Simulation summary

FeNiP (P21/m), pH: 0 by a Pourbaix diagram (r²SCAN, with tabulated energies of ions and oxides) → thermodynamic driving force for aqueous decomposition at pH 0 and a potential of 0 V 1.06 eV/atom, fraction of non-O, non-H atoms dissolved or released as gas at pH 0 and 0 V 100 %, volume ratio of oxygen-containing solid products to the parent phase at pH 0 and 0 V 0.0